First-principles data

compound & symmetry & system & functional & remark & calculated energy gap [eV] & experiment \\
\hline
intermetallic CrAu4 & I4/m & ++− spin pattern & HSE06 & - & 0.00 & - \\
hcp elemental gallium & - & - & PBEsol & - & 0.00 & Ga (phase not stated): band gap 0 eV (a metal, no gap) \\
GeSn3O4 & Amm2 & - & HLE17 & - & 0.93 & - \\
lanthanum copper zirconium nitride LaCuZr2N4 & Cmcm & - & HSE06 & - & 0.88 & - \\
pyrochlore samarium dititanate & - & - & an optimally tuned hybrid & 4f levels left out & 4.78 & band gap 3.5 eV \\
palladium diselenide (PdSe2) & C2/c & - & HSE06 & - & 0.70 & PdSe2 (layered pentagonal, Pbca): band gap 0.5 eV (optical transmission and reflection) \\
tripotassium phosphide (K3P) & P63/mmc & ε_biax = +1.2% in the (0001) plane & vdW-DF-cx & - & 0.31 & - \\
dihafnium sulfide (Hf2S) & P63/mmc & ε_biax = +1.2% in the (10-10) plane & PBEsol & - & 0.00 & - \\
potassium aluminum sulfide KAlS3 & Cmc21 & lattice fixed to that of KTlS3 & PBEsol & - & 0.52 & - \\
barium iron phosphide BaFeP & P4/nmm & - & r²SCAN+rVV10 & - & 0.00 & - \\
niobium vanadium carbide Nb2VC2 & C2/m & - & r2SCAN & - & 0.00 & - \\
zinc tin sulfide Zn2SnS4 & I-4 & - & r2SCAN & - & 1.94 & - \\
potassium calcium mercury antimonide KCaHgSb & P-43m & - & HSE06 & - & 1.39 & - \\
Rb3AsO3S & P21/m & - & HSE06 & - & 4.65 & - \\
sodium lithium titanium oxide Na3LiTi2O6 & C2/m & - & HSE06 & - & 4.84 & - \\
Na4Ga3Si3O12Br & P-43n & - & HSE06 & - & 5.69 & - \\